Simulation summary

Formula & Symmetry & System & Functional & Result & experimental value \\
\hline
Cs$_2$CuPuBr$_6$ & C2/m, monoclinic & - & DFT-HSE06 & calculated direct gap E$_g$^dir 3.10 eV & - \\
SbOF3 & P-1 & F on O's site, site 2i at 0.03 0.77 0.68 & r²SCAN+rVV10 with HSE06 band edges & (+/-) thermodynamic transition level above the valence band edge 3.50 eV; (+/-) thermodynamic transition level below the conduction band edge 1.39 eV & - \\
ordered BaPt$_3$Sn$_{0.5}$Ge$_{0.5}$ & C2/m, monoclinic & - & DFT-r2SCAN & EFG tensor eigenvalue V$_{zz}$ for Ge -7.90 ×10²¹ V/m²; germanium electric field gradient (EFG) asymmetry parameter 0.10; magnitude of e²qQ/h at the Ge site 37.4 MHz; highest NQR transition frequency for Ge 6.23 MHz & - \\
Pt2Ni & I4/mmm & (100) surface, 4.1 Å film & PBEsol+DMFT & largest lasting magnetic moment of any d shell in the paramagnetic regime 0.767 Bohr magnetons; maximum equal-time d-shell moment 1.086 Bohr magnetons & - \\
BaLa$_2$GeN$_4$ & Cmcm, orthorhombic & - & DFT-r2SCAN & atomic volume 17.8 Å^3/atom & - \\
CaIn$_2$S$_4$ (calcium indium sulfide) & Cccm, orthorhombic & missing In atom, in the growth limit that most favours this defect & r²SCAN with HSE06 band edges & midgap formation energy 2.07 eV & - \\
Mn(SO4)(OH) & C2/c & - & r²SCAN+U & current spin polarization P (maximized over direction) 0.00 %; maximum altermagnetic spin splitting 0.00 eV; average altermagnetic spin splitting 0.000 eV; energy gain of the most stable altermagnetic configuration over the lowest non-altermagnetic one -3.2 meV per magnetic atom & - \\
Tl$_2$WOCl$_5$ & I4mm, tetragonal & - & r²SCAN+U+rVV10 shifted to the HSE06 gap & zero-frequency electronic refractive index 2.16; electronic part of the relative permittivity (ε$_{el}$) 4.66; index of refraction at 589 nm 2.27; double refraction at long wavelengths 0.056; Δn(589 nm) 0.063; lowest photon energy with direct absorption coefficient α$_{dir}$ ≥ 1 μm⁻¹ 2.84 eV & - \\
Bi$_2$Se$_3$ (bismuth(III) selenide) & P-3m1, trigonal & evaluated at temperature T = 300 K & r²SCAN+rVV10 & frequency at 50% cumulative lattice thermal conductivity 27 1/cm; frequency at 90% cumulative lattice thermal conductivity 96 1/cm & - \\
Ba$_2$AgPuO$_6$ & I4/m, tetragonal & - & r²SCAN+U & formation energy per atom -2.49 eV atom⁻¹ & - \\
Zr$_3$SiN & Cmcm, orthorhombic & - & DFT-r2SCAN & average imaginary part of the interband relative permittivity (800–2500 nm) 31 & - \\
PbSbO2I & I4mm & - & evGW0@r²SCAN & calculated minimum direct band gap 2.882 eV & PbSbO2I (alloy, I4/mmm): band gap = 2.48 eV (UV/Vis diffuse reflectance) \\